Task: estimate the r2SCAN+rVV10 with HSE06 band edges result for Bi on the La site (Bi<sub>La</sub>) in LaBi<sub>3</sub>Te<sub>6</sub> (space group P2<sub>1</sub>/m) (in the growth that favours it most) (remark: further charges may be stable).
Answer: ΔH<sub>f</sub> (E<sub>F</sub> = E<sub>VBM</sub> + E<sub>g</sub>/2) 0.24 eV

Task: estimate the r2SCAN+rVV10 shifted to the HSE06 gap result for Ba<sub>3</sub>GaAs<sub>3</sub> (space group Cmce).
Answer: long-wavelength refractive index 3.00, ε<sub>inf</sub> 8.97, real refractive index (589 nm) 3.56, birefringence Δn at long wavelengths 0.142, double refraction for 589 nm light 0.191 and direct absorption onset at α = 1 μm⁻¹ 1.25 eV

Task: estimate the PBEsol result for magnesite (MgCO3) (space group R-3c) (-1.5% uniaxial strain along [1-100]).
Answer: lowest zone-centre optic mode frequency (negative when imaginary) 212.1 cm-1, isotropic average of the lattice thermal conductivity tensor at 300 K 16.31 W m-1 K-1, 300 K lattice thermal conductivity (LTC) transverse to the c axis 16.41 W m-1 K-1, lattice thermal conductivity κ<sub>L</sub> along c at 300 K 16.11 W m-1 K-1 and directionally averaged lattice thermal conductivity at 300 K without isotope scattering 16.64 W m-1 K-1
In the lab, unstrained MgCO3 (R-3c) shows a thermal conductivity of 7.32 W/(m K) (polycrystal, 99% dense, 308 K, steady state). In the lab, unstrained MgCO3 (magnesite, R-3c) shows a thermal conductivity of 5.83 W/(m K) (polycrystal, 298 K) and a thermal conductivity of 5.83 W/(m K) (polycrystal, 298 K, average over crystal orientations).

Q: What does r2SCAN give for BaCoZnGa<sub>2</sub> (space group P4/mmm)?
A: The interband ε<sub>2</sub> averaged over 800–2500 nm is 12.

Q: What does HSE06 + SOC give for hole carriers in Ag<sub>2</sub>CdSiTe<sub>2</sub>Se<sub>2</sub> (space group C2)?
A: The Seebeck coefficient (1e+18 cm⁻³ doping, 300 K) is 436 μV/K, the Seebeck coefficient (1e+19 cm⁻³ doping, 300 K) is 256 μV/K, the Seebeck coefficient (1e+20 cm⁻³ doping, 300 K) is 149 μV/K and the Seebeck coefficient (1e+21 cm⁻³ doping, 300 K) is 67 μV/K.

Task: estimate the r2SCAN result for Cs<sub>2</sub>Cu<sub>3</sub>PdF<sub>12</sub> (space group R-3m).
Answer: enthalpy of formation -2.11 eV per atom

Q: What does r2SCAN with HSE06 band edges give for Y on the Bi site (Y<sub>Bi</sub>) in YBi(PO<sub>4</sub>)<sub>2</sub> (space group I-4m2) (in the growth that favours it most) (remark: further charges may be stable; Its formation energy is below zero at every Fermi level, so either the crystal takes up this defect in bulk, or a competing phase that would limit it isn't listed)?
A: The ΔH<sub>f</sub> (E<sub>F</sub> = E<sub>VBM</sub> + E<sub>g</sub>/2) is -0.16 eV.

Task: estimate the r2SCAN+rVV10 result for the V(100) (Im-3m)/BaZrO<sub>3</sub>(100) (Pm-3m) interface (remark: this method failed a lab check: work of separation).
Answer: W<sub>sep</sub> 2.95 J m-2

Q: What does r2SCAN+rVV10 with HSE06 band edges give for TaS<sub>2</sub>(0001) (P6<sub>3</sub>/mmc) on CdCl<sub>2</sub>(0001) (R-3m) (remark: this method failed a lab check: a barrier's change between two metals on one substrate)?
A: The Schottky barrier Φ<sub>n</sub> is 2.12 eV and the Schottky barrier Φ<sub>p</sub> is 2.74 eV.

Q: What does r2SCAN give for Hf<sub>2</sub>Zn<sub>2</sub>In (space group P4/mbm)?
A: The ε<sub>2</sub>^inter(3 eV) is 17 and the ε<sub>2</sub>^inter(5 eV) is 9.0.

Q: What does r2SCAN+D3(BJ) give for S substituting for Te (next to 1 Ti and 2 Zr) in ZrTiTe4 (space group P2/m) (1 in 16)?
A: The substitution energy is -1.11 eV.

Task: estimate the r2SCAN shifted to the HSE06 gap result for BaHg<sub>2</sub>TcF<sub>8</sub> (space group P-1).
Answer: long-wavelength refractive index 1.65, ε<sub>inf</sub> 2.74, real refractive index (589 nm) 1.68, birefringence Δn at long wavelengths 0.192, double refraction for 589 nm light 0.215 and constringence 36

Task: estimate the PBEsol result for RbIn<sub>2</sub>TlSe<sub>4</sub> (space group P-6m2) (remark: doubtful).
Answer: static relative permittivity 20.4

Task: estimate the r2SCAN+rVV10 result for C<sub>15</sub>H<sub>18</sub>N<sub>2</sub>O<sub>3</sub> (space group P-1).
Answer: enthalpy of formation -0.15 eV per atom

Task: estimate the r2SCAN+rVV10 result for the GaAs(111)A (F-43m)/SrIn<sub>2</sub>P<sub>2</sub>(0001) (P6<sub>3</sub>/mmc) interface, coincidence cell 2.
Answer: W<sub>sep</sub> 1.52 J m-2, minimum distance across the interface d<sub>min</sub> 2.56 Å and interface dipole barrier 0.301 eV

Task: estimate the rev-vdW-DF2 result for Co<sub>2</sub>Fe<sub>3</sub> (space group C2/m).
Answer: net spin moment 2.20 Bohr magnetons per atom

Q: What does r2SCAN give for LaAcO<sub>2</sub>Se (space group I4mm)?
A: The in-plane electron effective mass m*<sub>ab</sub> is 0.53 m0 and the effective electron mass in the c direction is 2.4 m0.

Task: estimate the r2SCAN+rVV10 result for CuMgInTe<sub>3</sub> (space group Cm).
Answer: stiffness coefficient c<sub>11</sub> 78.2 GPa, stiffness coefficient c<sub>12</sub> 27.1 GPa, stiffness coefficient c<sub>13</sub> 33.9 GPa, stiffness coefficient c<sub>22</sub> 75.7 GPa, stiffness coefficient c<sub>23</sub> 36.1 GPa and stiffness coefficient c<sub>33</sub> 69.2 GPa

Task: estimate the r2SCAN+rVV10 result for Cs<sub>2</sub>KLuCl<sub>6</sub> (space group Fm-3m).
Answer: electron occupation of the 5p subshell per cesium atom 6.0, mean energy of the filled cesium 5p states measured from the valence band edge -6.01 eV, electron occupation of the 3p subshell per potassium atom 6.0, mean energy of the filled potassium 3p states measured from the valence band edge -10.68 eV, electron occupation of the 5d subshell per lutetium atom 1.8 and electron occupation of the 4f subshell per lutetium atom 14

Task: estimate the r2SCAN + SOC result for hole carriers in 1T-titanium disulfide (remark: The undoped crystal's own electrons and holes change the coefficient by 10 μV/K or more up to 10¹⁹ per cm³ at 300 K, up to 10²⁰ at 600 K and up to 10²⁰ at 900 K, and the second set's often at heavier doping and lower temperature too. Those values hang on the gap, and on giving electrons and holes the same relaxation time. r2SCAN usually makes a gap too narrow. HSE06 gives these bands a gap of 0.57 eV).
Answer: maximum PF/τ at 300 K with a Seebeck coefficient of at least 100 μV/K in magnitude 16 ×10¹⁰ W/(m K² s)

Q: What does r2SCAN give for NdNiGa<sub>4</sub> (space group Cmcm)?
A: The ε<sub>2</sub>^inter(0.5 eV) is 88, the ε<sub>2</sub>^inter(0.75 eV) is 55, the ε<sub>2</sub>^inter(1 eV) is 40, the ε<sub>2</sub>^inter(1.25 eV) is 36, the ε<sub>2</sub>^inter(1.5 eV) is 32 and the ε<sub>2</sub>^inter(2 eV) is 26.

Task: estimate the r2SCAN result for Th2Np2N7 (space group Fd-3m).
Answer: theoretical energy gap 0.56 eV

Task: estimate the r2SCAN + SOC result for Ba<sub>5</sub>Nb<sub>2</sub>O<sub>9</sub>(O<sub>2</sub>) (space group C2/c).
Answer: spin splitting of the valence band 0.00 meV, α (VB spin splitting) 0.00 eV Å, spin splitting of the conduction band 0.00 meV and conduction-band spin-splitting coefficient α 0.00 eV Å

Task: estimate the PBEsol result for Pd<sub>9</sub>NiIn<sub>2</sub> (space group P4/mmm).
Answer: net spin moment 0.04 Bohr magnetons per atom

Task: estimate the r2SCAN+rVV10 result for KIn<sub>5</sub>I<sub>6</sub> (space group C2/m).
Answer: ΔE<sub>hull</sub> 56 meV atom⁻¹, cohesive energy (E<sub>coh</sub>) 2.57 eV per atom, density ρ 4.61 g/cm^3 and formation enthalpy with spin-orbit coupling -0.644 eV per atom

Q: What does HSE06 give for Y<sub>2</sub>Ru<sub>2</sub>Ga (space group Immm)?
A: The lowest zone-centre optic mode frequency (negative when imaginary) is 101.3 cm-1.

Task: estimate the r2SCAN+U result for KNa<sub>2</sub>VF<sub>6</sub> (space group P2<sub>1</sub>/c).
Answer: VB1–VB2 splitting in the spin channel of the VBM 0.00 eV

Q: What does PET-OMat-S (machine-learned potential) give for NbMoTi<sub>2</sub>O<sub>8</sub> (space group C222) (-3% biaxial strain in the (001) plane)?
A: The strain energy is 11.97 meV atom⁻¹ and the mean in-plane normal stress in the tension-positive convention is -4.901 GPa.

Task: estimate the r2SCAN+U result for FeTa2O6 (space group P42/mnm).
Answer: average linear thermal expansion coefficient at 300 K 5.0 ppm/°C, average linear thermal expansion coefficient between 300 and 1000 K 6.1 ppm/°C, direction-averaged linear thermal expansivity at 300 K from a full quasi-harmonic calculation 5.2 ppm/°C, thermodynamic Gruneisen parameter (300 K) 1.12, thermal pressure slope α<sub>V</sub>·K<sub>T</sub> at 300 K 3.0 MPa/K and relative volume increase due to zero-point motion 0.53 % of volume

Task: estimate the r2SCAN result for AgPS<sub>2</sub> (space group C2/c).
Answer: stiffness coefficient c<sub>44</sub> 9.4 GPa, stiffness coefficient c<sub>55</sub> 19.4 GPa, stiffness coefficient c<sub>66</sub> 21.8 GPa, stiffness coefficient c<sub>15</sub> -14.2 GPa, stiffness coefficient c<sub>25</sub> -6.5 GPa and stiffness coefficient c<sub>35</sub> -5.0 GPa

Task: estimate the HSE06 result for Cs2AgP (space group Cmcm).
Answer: theoretical min. direct gap 1.58 eV and theoretical fundamental gap including spin–orbit effects 1.57 eV

Task: estimate the HSE06 result for substitutional F on the Te site (F<sub>Te</sub>) in HgCd<sub>2</sub>Te<sub>3</sub> (space group Cmc2<sub>1</sub>) (site 4a at 0 0.17 0.37).
Answer: E(+/0) - E<sub>VBM</sub> 1.06 eV and donor ionization energy (+/0) 0.00 eV